DFT results

We ran HSE06+SOC on conduction electrons in BaMg4Si3 in No. 123 and found that its largest ratio of power factor to scattering time at 300 K is 2.5 ×10¹⁰ W/(m K² s), its largest ratio of power factor to scattering time at 600 K is 10 ×10¹⁰ W/(m K² s) and its largest ratio of power factor to scattering time at 900 K is 21 ×10¹⁰ W/(m K² s).
When Ra2VS4 in No. 11 is calculated with HSE, the maximum absolute local magnetic moment on V (atomic-sphere integration) is 0.89 μ_B.
When TiCu4As2P2 in No. 156 is calculated with r2SCAN+rVV10, the enthalpy of formation is -0.3 eV atom⁻¹.
We ran r²SCAN on Ba2MgC6O6N6 in R-3 (at 600 K) and found that its intragranular κ_lat along the a axis (grain size 100 nm) is 2.0 W/m-K, its κ_L along b in a single 100 nm grain is 2.0 W/m-K and its κ_L along c in a single 100 nm grain is 1.2 W/m-K.
When MgP2O6 in No. 15 is calculated with r²SCAN, the rms displacement of O along the a axis at 298 K is 0.095 Å, the rms vibrational amplitude of O in the b direction at 298 K is 0.099 Å and the 298 K rms displacement ⟨u_c²⟩^(1/2) of oxygen atoms is 0.096 Å.
When a Ge vacancy in Sr3GeO in No. 62 is calculated with DD-RSH-CAM (remark: further charges may be stable), the E(2+/+) - E_VBM is 0.64 eV, the E_CBM - E(2+/+) is 0.02 eV, the E(+/0) - E_VBM is 0.66 eV and the E_CBM - E(+/0) is 0.00 eV.
We ran r2SCAN+rVV10 on C4H11ClSi in No. 33 and found that its pressure coefficient of the band gap dE_g/dP is 62.3 meV/GPa, its calculated change in band gap per unit volumetric strain is -0.51 eV, its calculated dE_g^dir/d ln V is -0.35 eV and its bulk modulus (K) is 8.2 GPa.
We ran r²SCAN on Nb2V2N5 in No. 8 and found that its enthalpy of formation is -1.2 eV atom⁻¹.
We ran r²SCAN on Ba2Zn6In in No. 164 and found that its ρ × λ (worst axis) is 19.4 ×10⁻¹⁶ Ω m².
We ran HSE on Zn3Ga2Se6 in R3 (+1% uniaxial strain along [0001]) and found that its calculated direct gap E_g,dir is 2.257 eV.
When Sr2PtIn2As3 in No. 187 is calculated with r²SCAN, the density is 6.39 g/cc, the decomposition energy (negative if stable) is 38 meV/atom, the crystal binding energy relative to isolated atoms is 3.76 eV atom⁻¹ and the DOS at E_F is 0.32 per eV per atom.
We ran HSE06+SOC on electrons in La3MoN5 in I4/mcm and found that its thermoelectric power at 300 K and a carrier density of 1e+18 cm⁻³ is -583 μV K⁻¹, its thermoelectric power at 300 K and a carrier density of 1e+19 cm⁻³ is -387 μV K⁻¹, its thermoelectric power at 300 K and a carrier density of 1e+20 cm⁻³ is -205 μV K⁻¹ and its thermoelectric power at 300 K and a carrier density of 1e+21 cm⁻³ is -74 μV K⁻¹.
When Zn2Ga7Al2 in C2/m is calculated with r²SCAN, the unsigned quadrupole coupling constant (QCC) of Al is 4.24 MHz and the position of the highest-frequency peak in the aluminum NQR spectrum is 1.18 MHz.
We ran HSE06+D3 on ZrP2O6H2 in No. 164 (biaxial ε_∥ = +0.8%, (0001) plane) and found that its cell length a is 5.487 Å, its length of lattice vector c is 5.451 Å, its density is 2.935 g/cc, its mean NN distance is 1.522 Å, its d_min(P–first shell) is 1.391 Å and its longest center-to-vertex distance in the P coordination polyhedron is 1.517 Å. As measured, unstrained ZrP2O6H2 (P-3m1) has a = 5.418, c = 5.579 Å (diffraction).
We ran r²SCAN on MnPd7P2 in No. 139 and found that its enthalpy of formation is -0.5 eV atom⁻¹.
We ran r²SCAN on Se on O's site in amorphous La2O3 (mean over sites) (remark: the same calculation in HSE06 failed its lab check; a learned potential made the glass) and found that its E(2+/+) - E_VBM is 1.46 eV, its E(+/0) - E_VBM is 0.61 eV, its E(0/-) - E_VBM is 3.35 eV and its E(2+/0) - E_VBM is 1.04 eV.
We ran r2SCAN+rVV10 on AgNbS3 in No. 2 and found that its pressure coefficient of the band gap dE_g/dP is -64.6 meV/GPa, its calculated change in band gap per unit volumetric strain is 2.30 eV, its calculated dE_g^dir/d ln V is 1.24 eV and its bulk modulus (K) is 35.6 GPa.
When an O vacancy in Sr4Nb2O9 in No. 176 (12i site at (0.08, 0.35, 0.6)) is calculated with r2SCAN with HSE06 band edges (remark: further charges may be stable), the N_unpaired (q = +2) is 0.00, the N_unpaired (q = +1) is 1 and the N_unpaired (q = 0) is 0.00.
When Ni-site Cu in NiF2 in No. 65 (site fraction 1/8) is calculated with GGA-PBEsol (remark: doubtful: it relaxed to a cell whose proportions differ from the given one's by over 8%), the total spin moment per cell is 1 μ_B and the largest on-site spin moment is 1.591 μ_B.
We ran B3LYP on demicheleite-(Br) (BiSBr) in Pnma (remark: it relaxed far from the starting structure) and found that its enthalpy of formation is -0.6 eV atom⁻¹. In experiments on it, the formation enthalpy is -168 kJ/mol (at 298 K, from decomposition pressures).
We ran r2SCAN+rVV10 on La3Mg7In4(012) surface in No. 71 and found that its work function is 3.5 eV.
We ran r²SCAN on Fe2IrZn in No. 123 and found that its absolute value of the spin moment μ_S at the Fe site (SOC included) is 3.04 μ_B, its absolute value of the spin moment μ_S at the Ir site (SOC included) is 0.54 μ_B and its total spin magnetic moment with spin-orbit coupling is 6.40 μB per formula unit.
When HgVBr2 in P2/c is calculated with r2SCAN+U+rVV10 shifted to the HSE06 gap, the refractive index n along [100] at λ = 589 nm is 2.22, the refractive index at 589 nm for light polarized along c is 2.50 and the refractive index along the b axis at 589 nm is 2.52.
We ran r²SCAN on Ca2CoRhSn4(010) surface in No. 38 (Ca2CoRhSn4 termination above Ca2CoRhSn4) and found that its magnetization integrated within the sphere around each topmost Co atom is 1.58 μ_B.
When BaTeO3 in No. 62 is calculated with r²SCAN, the electron effective mass for density of states calculations is 1.8 m_0, the effective DOS N_c (T = 300 K) is 6.1e+19 cm⁻³, the energy difference between the first and second conduction bands is 0.00 eV, the hole effective mass m_h* is 12 m_0, the valence-band density-of-states effective mass is 8.7 m_0 and the VB effective density of states at 300 K is 6.4e+20 cm⁻³.
When C20H12AgN3O3 in No. 2 is calculated with r2SCAN+rVV10, the avg. Bader charge (Ag) is 0.65 e, the avg. Bader charge (C) is 0.09 e, the avg. Bader charge (O) is -0.58 e, the avg. Bader charge (N) is -0.58 e and the avg. Bader charge (H) is 0.09 e.
We ran optB86b-vdW on Ag-site Cd in CaAgZnSi2 in No. 119 (site fraction 1/5) and found that its density of electronic states g(E) within roughly 0.4 eV on either side of the Fermi level is 0.191 states/eV per atom.
When K2MoBrCl6 in No. 1 is calculated with r2SCAN+U+rVV10 shifted to the HSE06 gap, the calculated absorption edge offset above E_g is 0.09 eV, the lowest photon energy with direct absorption coefficient α_dir ≥ 10 μm⁻¹ is 2.30 eV, the direct-transition absorption coefficient α(589 nm) is 7.3 per μm and the theoretical maximum power conversion efficiency of a 0.5 μm thick solar cell from direct absorption is 30.3 %.
When BaReH9 in No. 63 is calculated with r²SCAN, the closest Re–H contact distance is 1.65 Å and the closest Ba–H contact distance is 2.73 Å.
We ran r²SCAN on Ag3Zn in No. 59 and found that its average interband contribution to Im(ε) in the 800–2500 nm range is 22.
We ran r2SCAN+U on Mn2V2O7 in No. 14 and found that its elastic tensor component C44 is 27.1 GPa, its elastic tensor component C55 is 44.3 GPa, its elastic tensor component C66 is 35.6 GPa, its elastic tensor component C15 is 12.7 GPa, its elastic tensor component C25 is 9.7 GPa and its elastic tensor component C35 is 21.2 GPa.
We ran r2SCAN+rVV10 on YCuSnTe2Se in No. 63 and found that its electron effective mass for density of states calculations is 1.1 m_0, its effective DOS N_c (T = 300 K) is 3e+19 cm⁻³, its energy difference between the first and second conduction bands is 0.18 eV, its hole effective mass m_h* is 0.74 m_0, its valence-band density-of-states effective mass is 0.68 m_0 and its VB effective density of states at 300 K is 1.4e+19 cm⁻³.